MgZn (space group Pm-3m) | r2SCAN meta-GGA | formation energy: -0.07 eV/atom; vs measured: MgZn (phase not stated): formation enthalpy -4 kcal/mol (298 K)
TiRu2Al (space group P4/mmm) | DFT (PBE) | formation energy: -0.73 eV/atom
Tl2MgCdF6 (space group P4/mmm) | HSE06 hybrid DFT | formation energy: -2.50 eV/atom
CaCu5-type ThIr5 | DFT (PBE) | formation energy: -0.42 eV/atom
Li3(N3)Br2 (space group C2/m) | r2SCAN meta-GGA | formation energy: -0.95 eV/atom
ZrI2 (space group Pmn21) | rev-vdW-DF2 | formation energy: -0.93 eV/atom; vs measured: ZrI2 (phase not stated): formation enthalpy -259 kJ/mol (298 K)
NaCuS (space group P63/mmc) | r²SCAN+rVV10 | formation energy: -0.79 eV/atom
Pd8In2Po (space group P4/mmm) | r2SCAN meta-GGA | formation energy: -0.41 eV/atom
Ta2WB6 (space group P6/mmm) | rev-vdW-DF2 | formation energy: -0.46 eV/atom
defect chalcopyrite cadmium thiogallate (space group I-4) | r2SCAN meta-GGA | formation energy: -0.85 eV/atom
GaPO4 (space group Imma) | DFT (PBE) | formation energy: -1.92 eV/atom; vs measured: GaPO4 (trigonal, P3121): formation enthalpy -1413 kJ/mol
CdPtSn2O6 (space group Cmmm) | HSE06 hybrid DFT | formation energy: -1.31 eV/atom
Tl2IBr (space group Fm-3m) | r²SCAN+rVV10 | formation energy: -0.82 eV/atom
cubic sodium magnesium fluoride | r²SCAN+rVV10 | formation energy: -3.49 eV/atom; vs measured: NaMgF3 (Pnma): formation enthalpy -3.527 eV/atom (powder, 298 K, precipitation calorimetry)
NiCoO2 (space group Fd-3m) | PBE+U | formation energy: -1.18 eV/atom
ilmenite cadmium titanate | HSE06 hybrid DFT | formation energy: -2.39 eV/atom; vs measured: formation enthalpy -1231 kJ/mol (298 K, Barin's thermochemical tables)